[DFT (r2SCAN)] Sn2Rh4Sc in R-3m: formation energy = -0.6 eV/atom
[DFT (PBEsol)] Zn2Cd3MgTe6 in P3m1: incompressibility = 42 GPa
[DFT (r2SCAN)] AgTaO3 in C2/m, at 6 GPa: cell volume per atom = 13 Å³/atom [experimental value: AgTaO3 (R3c) at ambient pressure: volume = 12.10 Å³/atom (diffraction)]
[DFT (r2SCAN)] Pt2CoMo3 in Pmma, (001) slab, slab: large: energy of adsorption of H2O (r²SCAN meta-GGA) = -0.59 eV, energy of adsorption of NH3 (r²SCAN meta-GGA) = -1.09 eV, E_ads(H2O) − E_ads(NH3) (r2SCAN) = 0.50 eV
[r2SCAN with spin–orbit coupling] RhLiCs2Br6 in P-3m1: spin splitting of the valence band = 0.00 meV, valence-band spin-splitting constant = 0.00 eV Å, spin-orbit-induced spin splitting in the conduction band = 0.00 meV, linear spin-splitting coefficient of the conduction band = 0.00 eV Å
[DFT (r2SCAN)] Hf3Cu4Si2 in P-62m, (10-10) surface: surface energy per unit area = 2.3 J m-2
[r2SCAN+rVV10] monoclinic Nb2Se3 (10-1) on top of cubic CdSe (110): d_min (film–substrate) = 3.04 angstrom, interface dipole potential step ΔV = -0.0925 eV
[HSE06 with spin–orbit coupling] ZnLi2GeS4 in Pc, holes in the valence band: S at carrier concentration 1e+18 cm⁻³ and T = 600 K = 672 μV K⁻¹, S at carrier concentration 1e+19 cm⁻³ and T = 600 K = 475 μV K⁻¹, S at carrier concentration 1e+20 cm⁻³ and T = 600 K = 286 μV K⁻¹, S at carrier concentration 1e+21 cm⁻³ and T = 600 K = 128 μV K⁻¹
[HSE12s] MoPt2Ag in P4/mmm, neutral Ag vacancy, 32-atom cell: D(E) averaged from about 0.4 eV below to about 0.4 eV above E_F = 0.516 states/eV per atom
[DFT (r2SCAN)] Sc6P5Se in C2/m: Im ε_inter at ħω = 3 eV = 11, Im ε_inter at ħω = 5 eV = 9.7
[DFT (r2SCAN)] SnRuHf in P-62m: real dielectric function ε_1(633 nm) = 20, imaginary part of the relative permittivity at 633 nm = 18
[r2SCAN shifted to the HSE06 gap] AgAsO3 in R-3: theoretical optical absorption onset relative to E_g = 0.75 eV, direct absorption edge (α = 10 μm⁻¹) = 4.53 eV, α_dir(589 nm) = 0.00 per μm, ideal solar conversion efficiency of a 0.5 micron thick PV cell without phonon-assisted absorption = 8.5 %
[r2SCAN with HSE06 band edges] Na8Ga2O7 in P21/c, Mg on Ga's site, site 4e at 0.19 0.72 0.15 (remark: further charges may be stable): zero-phonon line (ZPL) for electron capture at q = 0 = 2.04 eV, Franck-Condon shift d_FC for capture of an electron by a center of charge 0 = 0.97 eV, mean phonon energy of the q → q − 1 electron-capture transition with q = 0 = 48 meV, S (Huang–Rhys, lower bound) for e⁻ capture at q = 0 = 20.2, classical electron capture barrier ΔE_b (initial charge 0) = 0.29 eV, luminescence peak if a centre of charge 0 captures an electron radiatively = 1.07 eV
[DFT (r2SCAN)] RhCoPd2As2 in P-4m2, Fe substituting for Pd, 1 in 8 (remark: doubtful: the run may have ended in a false, metastable or unconverged electronic or spin state): D(E) averaged from about 0.4 eV below to about 0.4 eV above E_F = 0.357 states/eV per atom, electron spin polarization in an energy window around E_F = -26.17 %, net spin magnetization integrated over the cell = 2.685 μB, largest atomic spin magnetic moment = 3.012 μB
[DFT (r2SCAN)] SrCaZn2 in R3m (remark: metallic, and in good metals electrons carry most of the heat): ratio of bulk modulus to shear modulus = 2.11, longitudinal acoustic velocity = 3.27 km/s, transverse acoustic velocity = 1.76 km/s, Debye velocity = 1.97 km/s, Debye temperature = 185 K, minimum phonon thermal conductivity = 0.38 W/m·K
[DFT (r2SCAN)] Ca3Al2Ge3O12 in Ia-3d (remark: without LO-TO splitting): ω_max(Γ) = 845 cm^-1